Simulation summary

1. BaRhBiO6 (P312, No. 149): DFT-PBEsol largest spin moment on one atom 0.902 μB
2. spinel MgV2O4, +1.6% uniaxial strain along [001]: DFT-HSE06 (remark: not the ground state) largest spin moment on one atom 1.864 μB [measured: MgV2O4 (Fd-3m): ordered moment = 0.47 μB (for V, the component along c, at a low temperature, by neutron diffraction, on a single crystal)]
3. SrCuO6I (P312), +0.75% uniaxial strain along [1-100]: DFT-r2SCAN largest spin moment on one atom 1.016 μB, energy relative to the unstrained cell 0.336 meV/atom, uniaxial stress, positive in tension 1.062 GPa
4. CdCl2-type CoCl2 (R-3m): DFT-PBEsol largest spin moment on one atom 2.514 μB [measured: ordered moment = 3.1 μB (rhombohedral, for Co, neutron diffraction)]
5. cuprous chromite (Cmcm, No. 63), +3% uniaxial strain along [100], other dimensions held: B3PW91 largest spin moment on one atom 2.841 μB [measured: unstrained CuCrO2 (R-3m): ordered moment = 2.8 μB (single crystal, for Cr, 5 K, neutron diffraction)]
6. CoB2SnO6 (R-3): DFT-r2SCAN largest spin moment on one atom 2.723 μB
7. TlAgMnSnI6 (R3, No. 146): DFT-HSE06 largest spin moment on one atom 4.548 μB, median energy of the optical transitions 5.969 eV
8. Ba2OsBiO6 (R-3), -0.75% uniaxial strain along [1-100]: rev-vdW-DF2 (remark: not the ground state) largest spin moment on one atom 1.990 μB